DFT results

1. MgO2 (Pnnm): MN12-SX computed energy band gap 6.04 eV [experimental value: MgO2 (Pa-3): optical gap = 4.41 eV (nanostructure, UV-Vis absorption)]
2. orthorhombic yttrium iron carbide YFeC (Imma, orthorhombic): r²SCAN orbital-resolved DOS at EF for Y 4d (eV⁻¹ per Y atom) 0.15, orbital-resolved DOS at EF for Fe 3d (eV⁻¹ per Fe atom) 0.35, orbital-resolved DOS at EF for C 2p (eV⁻¹ per C atom) 0.033
3. trigonal CoAuSn2 intermetallic (P-3m1, trigonal), substitutional Ru impurity at the Co site, sublattice concentration 1/9: PBEsol ΔE_sub 0.36 eV
4. scheelite-type CaMoO4 (I41/a), F on O's site, in the growth that favours it most: r2SCAN with HSE06 band edges (remark: further charges may be stable) energy of formation for net charge +1 with the electron chemical potential at the VBM -2.25 eV, energy of formation for net charge 0 with the electron chemical potential at the VBM 1.31 eV
5. tetragonal WFe2Ni5 intermetallic (I4/mmm, tetragonal): PBEsol+DMFT largest local d moment surviving at long times in the paramagnet 1.613 μ_B, largest instantaneous d-shell magnetic moment 2.220 μ_B
6. tetragonal silver indium telluride AgInTe2 (I-42d, tetragonal), holes in the valence band: HSE06 with spin–orbit coupling thermoelectric power at 300 K and a carrier density of 1e+18 cm⁻³ 418 μV K⁻¹, thermoelectric power at 300 K and a carrier density of 1e+19 cm⁻³ 238 μV K⁻¹, thermoelectric power at 300 K and a carrier density of 1e+20 cm⁻³ 95 μV K⁻¹, thermoelectric power at 300 K and a carrier density of 1e+21 cm⁻³ 27 μV K⁻¹
7. monoclinic Y8In2Ga intermetallic (C2/m, monoclinic): r²SCAN closest Y–Ga contact distance 2.96 Å, closest Y–In contact distance 3.13 Å
8. triclinic rubidium copper plutonium fluoride Rb2Cu3PuF12 (P-1, triclinic): r2SCAN+U average net Bader charge per Rb atom 0.94 e, average net Bader charge per Cu atom 1.43 e, average net Bader charge per Pu atom 2.72 e, average net Bader charge per F atom -0.74 e
9. orthorhombic Al9Ga3ZnSc2Si (Pmmm, orthorhombic): r²SCAN bulk elastic modulus 89 GPa
10. triclinic V4O7F5 (P1, triclinic), at 600 kelvin: r2SCAN+U κL 2.2 W m-1 K-1, κL (isotopically pure) 2.2 W m-1 K-1, lattice thermal conductivity κL for 100 nm grains 2.2 W m-1 K-1, phononic thermal diffusivity 0.73 mm²/s, volumetric heat capacity at constant volume 3.06 MJ/(m³ K), mode-heat-capacity-weighted average anharmonic linewidth as a percentage of frequency 5.9
11. monoclinic lithium radium bismuth selenide LiRaBiSe3 (P21/m, monoclinic): r2SCAN+rVV10 n(Bi 6s) per atom summed over filled states 2.0, barycentre of the filled part of the Bi 6s band referenced to the valence band edge Ev -9.80 eV, n(Bi 6p) per atom summed over filled states 2.3, n(Se 4p) per atom summed over filled states 5.0, barycentre of the filled part of the Se 4p band referenced to the valence band edge Ev -1.49 eV
12. α-Sr2VO4 (I4/mmm): r2SCAN+U upper limit of the phonon spectrum 777 cm^-1, highest Γ-point LO phonon wavenumber 682 cm^-1, phonon band centre 303 cm^-1, Debye temperature θD from the average phonon frequency 581 K, largest phonon band gap 0 cm^-1, zero-point energy 56.3 meV/atom
13. orthorhombic tantalum molybdenum boride TaMoB2 (Amm2, orthorhombic): r²SCAN plasma frequency ωp 5.99 eV, root mean square (RMS) electron velocity on the Fermi surface 6.27 ×10⁵ m/s, figure of merit ρ0λ 9.39 ×10⁻¹⁶ Ω m², lowest Drude plasma frequency 5.24 eV, highest plasma frequency ωp in any direction 6.39 eV, resistivity–mean free path product along the best axis 8.31 ×10⁻¹⁶ Ω m²
14. rhombohedral FeCo4 intermetallic (R-3m, rhombohedral): r²SCAN lowest ω_opt(Γ) (< 0 if imaginary) 66.41 cm^-1
15. trigonal SnTi2S2Se4 (P3m1, trigonal): rVV10 lowest ω_opt(Γ) (< 0 if imaginary) 20.57 cm^-1
16. rhombohedral NbFe intermetallic (R-3m, rhombohedral): r2SCAN with spin-orbit coupling in second variation μ_orb of the most magnetic atom (r2SCAN) 0.036 μ_B